1. AgCuF4 [I4/mcm]: r2SCAN+U V/N 12.2 Å^3/atom
2. terbium iron garnet [Ia-3d]: BEEF-vdW V/N 12.3 Å^3/atom; vs experiment: volume 12.02 Å³/atom (diffraction)
3. Pr3Tl5 [Cmcm]: DFT (r2SCAN) V/N 29.0 Å^3/atom
4. Ti24Ga8C16O [P3m1], nonmagnetic calculation: DFT (r2SCAN) V/N 12.4 Å^3/atom
5. t-lithium iron(III) oxide [Pna21]: r2SCAN+U V/N 11.0 Å^3/atom
6. InGeBi [Cm]: PET-OMAD-S (machine-learned potential) V/N 25.8 Å^3/atom
7. InMoO3 [R32]: r2SCAN+U V/N 12.4 Å^3/atom
8. Mg2HfZrRh4 [P4/mmm]: DFT (LDA) V/N 15.3 Å^3/atom
9. Ag5TiS4 [P-1]: r2SCAN+rVV10 V/N 19.2 Å^3/atom
10. Sr2FeO3I [P4/nmm]: r2SCAN+U+rVV10 V/N 18.4 Å^3/atom
11. ZrNi2Cd3 [P6/mmm]: r2SCAN+rVV10 V/N 17.5 Å^3/atom
12. YRuPO [P4/nmm], -0.5% biaxial strain in the (001) plane: DFT (r2SCAN) V/N 15.5 Å^3/atom
13. C16H11OCl [P1]: r2SCAN+rVV10 V/N 9.8 Å^3/atom; vs experiment: volume 10.22 Å³/atom (100 K, diffraction)
14. CsNa2Li3Bi2 [P3m1]: hybrid DFT (HSE06) V/N 32.4 Å^3/atom
15. MoSb2O6 [Aea2]: DFT (r2SCAN) V/N 14.4 Å^3/atom; vs experiment: MoSb2O6 (P-1): volume 14.04 Å³/atom (diffraction)
16. InGaAlVAs4 [Pm]: DFT (r2SCAN) V/N 24.4 Å^3/atom
17. Sc3TlO [Pm-3m]: MACE-MPA-0 (machine-learned potential) V/N 18.0 Å^3/atom
18. ordered Sn0.75Si0.25 [Pmma]: DFT (LDA) V/N 29.2 Å^3/atom
19. Na2TeI6 [P-31m]: DFT (LDA) V/N 36.0 Å^3/atom
20. VFe9Al2 [P4/mmm]: DFT (r2SCAN) V/N 12.1 Å^3/atom
21. Sc2Ni3IrSn4 [P-4m2]: DFT (r2SCAN) V/N 18.7 Å^3/atom
22. sodium peroxide [P-62m]: DFT (r2SCAN) V/N 12.1 Å^3/atom; vs experiment: volume 12.48 Å³/atom (diffraction)
23. CSe2 [P42/mnm], at 0.5 GPa, started as P41212: r2SCAN+D3(BJ) V/N 28.7 Å^3/atom
24. Ti3Ni4As4 [I-42m]: DFT (r2SCAN) V/N 15.6 Å^3/atom